{"compound": "La₂PtGa₂", "space_group": "#12", "method": "r²SCAN", "imaginary part of the dielectric constant due to interband transitions at 0.5 eV": 72, "imaginary part of the dielectric constant due to interband transitions at 0.75 eV": 45, "imaginary part of the dielectric constant due to interband transitions at 1 eV": 37, "imaginary part of the dielectric constant due to interband transitions at 1.25 eV": 30, "imaginary part of the dielectric constant due to interband transitions at 1.5 eV": 22, "imaginary part of the dielectric constant due to interband transitions at 2 eV": 13}
{"compound": "CaAl2Si2-type BaCd2As2", "space_group": "P-3m1", "system": "As on Cd's site, in the growth that favours it most", "method": "r2SCAN+rVV10 with HSE06 band edges", "remark": "further charges may be stable", "formation energy at the VBM for charge state +1 [eV]": 0.76, "formation energy at the VBM for charge state 0 [eV]": 1.74}
{"compound": "magnesium germanium nitride", "space_group": "#122", "system": "at 9 GPa", "method": "GGA-PBEsol", "lowest optical phonon frequency at Γ (imaginary shown as negative) [1/cm]": 254.1, "κl,avg (300 K) [W/(m·K)]": 66.62, "κ_lat ⊥ c at 300 K [W/(m·K)]": 64.98, "lattice thermal conductivity κL along c at 300 K [W/(m·K)]": 69.91, "average lattice thermal conductivity of the isotopically pure crystal at 300 K [W/(m·K)]": 74.51}
{"compound": "ordered In₀.₅Al₀.₅S", "space_group": "#15", "method": "GGA-PBEsol", "remark": "without LO-TO splitting", "top zone-centre optical mode [1/cm]": 494}
{"compound": "CsRb₂ZrCl₈", "space_group": "#10", "method": "r2SCAN+rVV10", "density of states effective mass for electrons [m0]": 4.5, "effective density of states for electrons at T = 300 K [cm⁻³]": 2.4e+20, "energy offset of the next same-spin conduction band [eV]": 2.06, "effective hole mass [m0]": 0.31, "hole density-of-states effective mass [m0]": 4.2, "Nv at 300 K [cm⁻³]": 2.2e+20}
{"compound": "MgCuAgGa", "space_group": "F-43m", "method": "r²SCAN", "reflectivity at 450 nm [%]": 65, "reflectivity at 550 nm [%]": 61, "reflectivity at 633 nm [%]": 52, "reflectivity at 650 nm [%]": 49}
{"compound": "Mg₃Zn₄Se₇", "space_group": "#160", "method": "PET-OMat-S (machine-learned potential)", "incompressibility [GPa]": 50}
{"compound": "CsIrS₂", "space_group": "#166", "method": "GGA-PBEsol", "remark": "doubtful", "DOS within ~0.2 eV of EF [states/eV per atom]": 0.528}
{"compound": "Zn(BF4)F", "space_group": "C2/c", "method": "r²SCAN", "E_above_hull [meV/atom]": 0.0, "energy of cohesion [eV/atom]": 4.57, "crystal density [g/cm3]": 3.40}
{"compound": "Li₃WCu₃P₄", "space_group": "#215", "method": "r2SCAN+rVV10, with faces that a learned potential relaxed and DFT didn't", "E_f (5 nm NP, from slabs relaxed by MLIP, not DFT) [eV/atom]": -0.370}
{"compound": "(110)-oriented LiCu₂PS₄ surface", "space_group": "#31", "method": "r²SCAN", "surface ionization energy [eV]": 5.0}
{"compound": "I-42d ZnSnP2(110) on F-43m GaP(110)", "method": "HSE", "remark": "not checked against measurements", "hole barrier from ZnSnP₂ into GaP [eV]": 0.17, "electron barrier from GaP into ZnSnP₂ [eV]": -0.32}
{"compound": "Pb₄Cu(SO₄)₂(OH)₆", "space_group": "#2", "method": "HSE", "theoretical electronic band gap [eV]": 4.3}
{"compound": "BaSr₂O₃", "space_group": "#164", "system": "oxygen vacancy (VO)", "method": "r2SCAN, against HSE06's band edges", "deepest defect level measured from the nearest band edge [eV]": 1.64}
{"compound": "HgSnBi₂", "space_group": "#225", "system": "at 3 GPa", "method": "HSE", "remark": "doubtful", "DOS within ~0.2 eV of EF [states/eV per atom]": 0.468, "mean Fermi velocity ⟨vF⟩ [10⁵ m/s]": 11.60}
{"compound": "SrFeSbO₅", "space_group": "#15", "method": "r2SCAN+U", "minimum optical phonon frequency at q = 0 [1/cm]": 61}
{"compound": "SrCa₅O₆", "space_group": "#12", "system": "lithium incorporated on the strontium sublattice (LiSr)", "method": "r2SCAN with HSE06 band edges", "zero-phonon line for electron capture in charge state 0 [eV]": 4.28, "structural relaxation energy after a defect of charge 0 captures an electron [eV]": 0.97, "mean energy of the phonons coupled to electron capture by a center of charge 0 [meV]": 50, "lower limit of the Huang-Rhys parameter for electron capture at q = 0": 19.3, "classical barrier for electron capture by multiphonon emission at a center of charge 0 [eV]": 2.82, "luminescence band maximum for radiative capture of an electron by the defect with charge 0 [eV]": 3.31}
{"compound": "strontium yttrium oxide", "space_group": "#227", "system": "nitrogen incorporated on the oxygen sublattice (NO)", "method": "r2SCAN with HSE06 band edges", "number of unpaired electrons in the +2 charge state": 1, "number of unpaired electrons in the +1 charge state": 2, "number of unpaired electrons in the 0 charge state": 1, "number of unpaired electrons in the -1 charge state": 0.00}
{"compound": "copper(I) phosphate", "space_group": "#164", "method": "r2SCANh", "average volume per atom [Å³ per atom]": 11}
{"compound": "C13H11NO3S", "space_group": "P-1", "method": "r2SCAN+rVV10 shifted to the HSE06 gap", "threshold energy for direct absorption of 1 per micrometer [eV]": 2.84, "theoretical absorption threshold measured from the band-gap energy [eV]": 0.07, "threshold energy for direct absorption of 10 per micrometer [eV]": 2.93, "absorption coefficient at 589 nm from direct transitions [per μm]": 0.00, "theoretical maximum power conversion efficiency of a 0.5 μm thick solar cell from direct absorption [%]": 5.1}
{"compound": "(100)-oriented ZnSeF surface", "space_group": "#5", "system": "6.8 Å film", "method": "HSE", "surface formation energy [J/m2]": 0.1}
{"compound": "V₃W₃Si₂", "space_group": "#155", "method": "r²SCAN", "magnetic moment per atom [μ_B/atom]": 0.0}
{"compound": "HgCdC₄N₄S₄", "space_group": "#82", "method": "HSE", "theoretical minimum direct energy gap [eV]": 3.729, "observed": "band gap = 3.27 eV"}
{"compound": "pyrite-type GeN₂", "system": "electrons in the conduction band", "method": "HSE06 + spin-orbit coupling", "peak τ-scaled power factor σS²/τ at 300 K [×10¹⁰ W/(m K² s)]": 24, "peak τ-scaled power factor σS²/τ at 600 K [×10¹⁰ W/(m K² s)]": 63, "peak τ-scaled power factor σS²/τ at 900 K [×10¹⁰ W/(m K² s)]": 110}
{"compound": "NbPd₉In₂", "space_group": "#123", "method": "r²SCAN", "bare conduction-electron plasma energy Ep [eV]": 3.03, "smallest principal Drude plasma energy ħω_p [eV]": 2.23, "−ε′/ε″ (633 nm)": 0.21, "opaque-surface solar absorptance α_sol [%]": 37, "daylight transmission at 10 nm thickness [%]": 14, "width of the hyperbolic region [eV]": 0.00}
{"compound": "ZnPdPt2O6", "space_group": "Cmmm", "method": "r2SCAN + spin-orbit coupling", "remark": "The undoped crystal's own electrons and holes change the coefficient by 10 μV/K or more up to 10¹⁹ per cm³ at 900 K, and the second set's often at heavier doping and lower temperature too. Those values hang on the gap, and on giving electrons and holes the same relaxation time. r2SCAN usually makes a gap too narrow. HSE06 gives these bands a gap of 2.18 eV", "thermoelectric power of the undoped crystal at 600 K [uV/K]": 380, "thermoelectric power of the undoped crystal at 900 K [uV/K]": 245}
{"compound": "KSr(BH₄)₃", "space_group": "#33", "method": "r²SCAN", "powder SHG coefficient [pm/V]": 0.05, "d_max for E(2ω) ∥ E(ω) [pm/V]": 0.08, "nonlinear optical Miller delta δM [pm/V]": 0.014}
{"compound": "Hf6N5", "space_group": "C2/m", "system": "(10-1) surface", "method": "r²SCAN", "surface formation energy [J/m2]": 1.7}
{"compound": "NaLiB₂C₂", "space_group": "#187", "system": "+1% uniaxial strain along [0001]", "method": "CHGNet 0.3.0 (machine-learned potential)", "average volume per atom [Å³ per atom]": 9}
{"compound": "Ag₃AuZn", "space_group": "#12", "method": "r²SCAN", "ratio of absorption cross-section to particle volume for a small sphere suspended in water at wavelengths of 400 to 700 nm [μm²/μm³]": 30, "ratio of absorption cross-section to particle volume for a small sphere suspended in water at wavelengths of 700 to 1350 nm [μm²/μm³]": 1.0}
{"compound": "TmCrTeO₆", "space_group": "#163", "method": "r2SCAN+U", "Tm c-axis RMS displacement at 298 K [angstrom]": 0.058, "Tm RMS displacement ⊥ c at 298 K [angstrom]": 0.066, "Cr c-axis RMS displacement at 298 K [angstrom]": 0.066, "Cr RMS displacement ⊥ c at 298 K [angstrom]": 0.053, "Te c-axis RMS displacement at 298 K [angstrom]": 0.057, "Te RMS displacement ⊥ c at 298 K [angstrom]": 0.049}
{"compound": "Ba3Sr2Au4Zn2", "space_group": "P-3m1", "method": "r2SCAN+rVV10", "absolute value of the nuclear quadrupole coupling constant of zinc [MHz]": 23.5, "highest NQR transition frequency for Zn [MHz]": 7.04}